Simulation summary

When rhombohedral Ca2PI (R-3m, No. 166) (-1.6% biaxial strain in the (11-20) plane) is calculated with PBEsol, the m_h* (harmonic average over directions) is 0.633 m_e, the elastic strain energy is 3.739 meV atom⁻¹ and the mean in-plane normal stress in the tension-positive convention is -1.284 GPa.
We ran PBEsol on CuAu-ordered In0.5Ga0.5P and found that its m_h* (harmonic average over directions) is 0.159 m_e, its G_H is 40.04 GPa, its E_VRH is 101.9 GPa, its elastic stiffness coefficient c11 is 134.4 GPa and its elastic stiffness coefficient c12 is 31.28 GPa.
When SnSi5C6 (P3m1) is calculated with PW91, the m_h* (harmonic average over directions) is 0.617 m_e.
When Zn4Si3GeN8 (P1) is calculated with LDA (remark: doubtful), the m_h* (harmonic average over directions) is 1.536 m_e.
When γ-copper monoiodide (F-43m, No. 216) is calculated with r2SCAN, the m_h* (harmonic average over directions) is 0.479 m_e. In experiments on it, the hole mass is 1.4 m_e (from emission band temperature shift, exciton-electron collision emission).
When tetragonal SnGe4Si (I-4m2, No. 119) is calculated with LAK, the m_h* (harmonic average over directions) is 0.088 m_e.
When wurtzite zinc monosulfide (P63mc, No. 186) is calculated with rev-vdW-DF2, the m_h* (harmonic average over directions) is 0.431 m_e. As measured, it has a hole mass of 1.4 m_e (along c, top).
When tetragonal platinous sulfide is calculated with PBEsol (remark: doubtful), the m_h* (harmonic average over directions) is 0.332 m_e.
When zinc-blende cadmium(II) selenide (F-43m, No. 216) (+0.8% biaxial strain in the (111) plane) is calculated with rSCAN, the m_h* (harmonic average over directions) is 0.240 m_e. In the lab, unstrained CdSe (P63mc) shows a hole mass of 0.6 m_e (density-of-states).
We ran PBEsol on ZnSiN2 (P3m1) and found that its m_h* (harmonic average over directions) is 0.638 m_e, its G_H is 94.89 GPa, its E_VRH is 243.2 GPa, its elastic stiffness coefficient c11 is 321.6 GPa and its elastic stiffness coefficient c12 is 126.7 GPa.
We ran GFN1-xTB (tight binding) on wurtzite BP (P63mc) and found that its m_h* (harmonic average over directions) is 0.293 m_e.
When orthorhombic CdZnSnO4 (Pmma, No. 51) is calculated with PBEsol (remark: doubtful), the m_h* (harmonic average over directions) is 2.946 m_e.
We ran GFN1-xTB (tight binding) on 3C-carborundum (F-43m, No. 216) (+2% uniaxial strain along [110]) and found that its m_h* (harmonic average over directions) is 0.731 m_e, its elastic strain energy is 4.826 meV atom⁻¹ and its uniaxial stress σ (positive in tension) is 6.835 GPa. As measured, unstrained SiC (3C, F-43m) has a hole mass of 0.45 m_e.
We ran PBEsol+SOC on rhombohedral ordered Ga0.5Al0.5N (R3m, No. 160) and found that its m_h* (harmonic average over directions) is 0.505 m_e.
We ran PBE on Lu2InGaO6 (P-6m2) and found that its m_h* (harmonic average over directions) is 1.193 m_e.
When TiSn2PtSe8 (C2/m) is calculated with rSCAN (remark: doubtful: the gap is so narrow that the bands may be inverted), the m_h* (harmonic average over directions) is 0.526 m_e.
When In2PBr (Pmn21) is calculated with PBE+D3(BJ) (remark: doubtful: the k-points may have missed a band edge, or a crossing of bands), the m_h* (harmonic average over directions) is 0.569 m_e.
When diamond (carbon) (+1.6% uniaxial strain along [001]) is calculated with PBEsol, the m_h* (harmonic average over directions) is 0.337 m_e, the elastic strain energy is 4.519 meV atom⁻¹ and the uniaxial stress σ (positive in tension) is 16.40 GPa. When C (diamond, Fd-3m) is measured, the hole mass is 1.1 m_e (single crystal, effective mass from Hall data, natural p-type, Hall measurements).
When tetragonal Na2HCl (P4/mmm, No. 123) is calculated with PBE, the m_h* (harmonic average over directions) is 1.364 m_e.
We ran WC on rock-salt ZnO (Fm-3m) (at 3 GPa) and found that its m_h* (harmonic average over directions) is 0.755 m_e. Experiment gives ZnO (wurtzite, P63mc) at ambient pressure a hole mass of 0.59 m_e.
We ran PBE on orthorhombic lanthanum orthotantalate (-3.6% biaxial strain in the (001) plane, other dimensions held) (remark: doubtful) and found that its m_h* (harmonic average over directions) is 1.401 m_e.
When rhombohedral NaAsCO (R3m, No. 160) is calculated with MS2, the m_h* (harmonic average over directions) is 1.526 m_e.
When tetragonal KScSn2O6 (P4/mmm, No. 123) is calculated with PBEsol, the m_h* (harmonic average over directions) is 1.488 m_e.
We ran PBEsol on defect chalcopyrite HgGa2S4 (I-4) and found that its m_h* (harmonic average over directions) is 0.379 m_e, its G_H is 22.90 GPa, its E_VRH is 57.95 GPa, its elastic stiffness coefficient c11 is 59.31 GPa and its elastic stiffness coefficient c12 is 27.59 GPa.